Y
Electron affinity: 0.31 eV

La
Electron affinity: 0.56 eV